Calculated properties

* rhombohedral Sn₂SrSb₂ (R3̄m, No. 166): rev-vdW-DF2 volume per atom 33 Å³/atom
* cubic Au₃Bi₄O₁₂ (Im3̄, No. 204): DFT (r2SCAN) volume per atom 15 Å³/atom
* In5Ga2Sb5As2 (R3m), at 3 GPa: SevenNet-0 (machine-learned potential) volume per atom 31 Å³/atom
* monoclinic ZnSrP (C2/m, No. 12): hybrid DFT (HSE06) volume per atom 24 Å³/atom
* tetragonal CuLaOS (P4/nmm, No. 129): DFT (r2SCAN) volume per atom 17 Å³/atom; vs expt.: volume = 17.00 Å³/atom (diffraction)
* tetragonal Tc₆YSi₂ (I4/mmm, No. 139): r2SCAN+rVV10 volume per atom 16 Å³/atom
* rhombohedral U₃MnRb₂O₁₁ (R3̄c, No. 167): r2SCAN+U volume per atom 15 Å³/atom; vs expt.: volume = 14.92 Å³/atom (296 K, diffraction)
* triclinic C₂₄H₃₂FeN₂O₁₀ (P1̄, No. 2): r2SCAN+rVV10 volume per atom 9 Å³/atom
* La3Sc2 (R-3m): DFT (r2SCAN) volume per atom 32 Å³/atom
* ZrSSe (P2/m): r2SCAN+rVV10 volume per atom 24 Å³/atom
* monoclinic ThYbSi₂O₇ (C2, No. 5): DFT (r2SCAN) volume per atom 14 Å³/atom
* orthorhombic CuPd₅ (Cmmm, No. 65), +1.5% biaxial strain in the (001) plane: PET-OMAD-S (machine-learned potential) volume per atom 14 Å³/atom